Simulation summary

| Formula | Space group | Method | Volume [Å³/atom] | observed |
|---|---|---|---|---|
| orthorhombic ZrMoN₂ | No. 62 | r2SCAN | 11 | - |
| tetragonal LiTlI₄ | No. 82 | r²SCAN+rVV10 | 40 | - |
| orthorhombic aluminium oxychloride (AlOCl) | No. 59 | HSE06+D3(BJ) | 14 | volume 16.71 Å³/atom (diffraction) |
| cubic U₄Tc₇Si₆ | No. 229 | r2SCAN | 16 | - |